Formula	Space group	Theory	Remark	Pugh's ratio B/G	P-wave velocity VP [km s⁻¹]	Transverse sound velocity [km s⁻¹]	Debye-averaged speed of sound [km s⁻¹]	θD [K]	κph,min [W m-1 K-1]	expt.
SiSe	C2	r²SCAN+rVV10	-	2.39	3.38	1.75	1.96	196	0.43	-
Mg5Sr4Y	P4/mmm	r2SCAN	metallic, and in good metals electrons carry most of the heat	1.61	4.03	2.35	2.61	238	0.46	-
Pd2RhZn3Zr3	P-62m	r2SCAN	metallic, and in good metals electrons carry most of the heat	3.49	4.78	2.18	2.45	284	0.77	-
B2Fe2NbTa	Amm2	r2SCAN	metallic, and in good metals electrons carry most of the heat	1.58	6.62	3.87	4.29	566	1.6	-
Au4Ba2GaGe3	P-4m2	r2SCAN	metallic, and in good metals electrons carry most of the heat	2.36	3.42	1.78	1.99	209	0.48	-
cubic thallium(I) iodide	-	r²SCAN+rVV10	-	2.18	2.24	1.20	1.34	120	0.23	TlI (Cmcm): Debye temperature = 103 K (polycrystal, calorimetric, specific heat at 1.7-20 K)
Bi2LaMg2	P-3m1	r²SCAN+rVV10	metallic, and in good metals electrons carry most of the heat	2.24	3.39	1.79	2.00	191	0.40	-
CaPtSc	P4/nmm	r2SCAN	metallic, and in good metals electrons carry most of the heat	4.25	3.51	1.49	1.68	172	0.43	-
Y2Pd3CuGa4	P-4m2	r2SCAN	metallic, and in good metals electrons carry most of the heat	8.20	4.08	1.32	1.50	171	0.54	-
PdRuSn2Ta2	I-42d	r2SCAN	-	2.42	4.84	2.50	2.80	308	0.75	-
Co4ScTi3	P4/mmm	r2SCAN	metallic, and in good metals electrons carry most of the heat	1.72	6.37	3.65	4.05	502	1.3	-
Ga5Mg4Pd2	P2/m	r2SCAN	metallic, and in good metals electrons carry most of the heat	2.17	4.43	2.37	2.65	303	0.76	-